Compound	Symmetry	System	Theory	Result	measured
lanthanum oxide (La2O3)	R-3c	-	r2SCAN	lowest zone-center optical phonon frequency (negative if imaginary) 111.3 cm-1; coefficient of linear expansion at 300 K averaged over the three principal axes 7.062 ppm/K; mean Gruneisen parameter ⟨γ⟩ (300 K) 1.007; molar heat capacity at constant pressure and 300 K 109.70 J/(mol K); entropy at 298.15 K 132.75 J/(mol K)	La2O3 (P-3m1): linear thermal expansion coefficient 11.9 10⁻⁶/K (298 to 1053 K), heat capacity 108.8 J/(mol K) (298.15 K, evaluated compilation), standard entropy 127.3 J/(mol K) (298.15 K, evaluated compilation)
Ca2Pt3Ge5	Cmc2_1	-	r2SCAN	E_above_hull 31 meV per atom; crystal binding energy relative to isolated atoms 4.77 eV per atom; density of states at the Fermi level 0.28 per eV per atom; unenhanced Sommerfeld coefficient γ 6.5 mJ/(mol K²); density 9.32 g/cm3; E_form (SOC) -0.695 eV per atom	-
AuSn2Sb	R3m	-	r2SCAN+rVV10	E_above_hull 99 meV per atom; crystal binding energy relative to isolated atoms 3.37 eV per atom; density of states at the Fermi level 0.48 per eV per atom; unenhanced Sommerfeld coefficient γ 4.52 mJ/(mol K²); density 8.91 g/cm3; E_form (SOC) 0.012 eV per atom	-
manganese (Mn)	Pm-3n	-	PBEsol+DMFT	γel 8.875 mJ/(mol K²)	Mn (I-43m): Sommerfeld coefficient 14 mJ/(mol K²) (low-temperature calorimetry)
MoCo5	Cmmm	-	PBEsol+DMFT	γel 49.470 mJ/(mol K²)	-
Dy3S2Cl5	Pnma	-	r2SCAN	Cv (T = 50 K) 79 J/(mol K); Cv (T = 100 K) 159 J/(mol K); Cv (T = 200 K) 218 J/(mol K); Cv (T = 298 K) 234 J/(mol K); Cv (T = 600 K) 245 J/(mol K); Cv (T = 1000 K) 248 J/(mol K)	-
1T-VTe2	P-3m1	-1.5% biaxial strain in the (0001) plane	PBEsol+DMFT	γel 16.623 mJ/(mol K²)	-
MgZnGe2O6	R3	-	PBEsol	⟨ε∞⟩ 4.001; coefficient of linear expansion at 300 K averaged over the three principal axes 7.943 ppm/K; mean Gruneisen parameter ⟨γ⟩ (300 K) 1.363; molar heat capacity at constant pressure and 300 K 185.0 J/(mol K); entropy at 298.15 K 160.2 J/(mol K); polarization-averaged long-wavelength refractive index 2.000	-
ordered Cd0.8Zn0.2Te	R3m	element: Te	r2SCAN+rVV10, harmonic	edge wavenumber ratio ν_high/ν_low for the first gap in the r2SCAN lattice vibration spectrum (1 in the absence of a gap) 1; zero-point energy (ZPE) calculated with r2SCAN 19.6 meV per atom; phonon entropy at 298 K calculated with r2SCAN 93.0 J/(mol K); tellurium phonon band centre ωav (r2SCAN) 109 cm-1; mean force constant of Te (r2SCAN) 108 N/m; RMS displacement of Te along one axis at 0 K (r2SCAN) 0.0426 Å	-
CsCo2S2(1 0 1) surface	I4/mmm	10.7 Å slab	PBEsol+DMFT	γel 63.10 mJ/(mol K²)	-
VSe	Pnma	-	PBEsol+DMFT	γel 3.720 mJ/(mol K²)	-
Sc6CuSe2	P-62m	-	r2SCAN	E_above_hull 82 meV per atom; crystal binding energy relative to isolated atoms 4.48 eV per atom; density of states at the Fermi level 0.95 per eV per atom; unenhanced Sommerfeld coefficient γ 20.07 mJ/(mol K²); density 4.56 g/cm3	-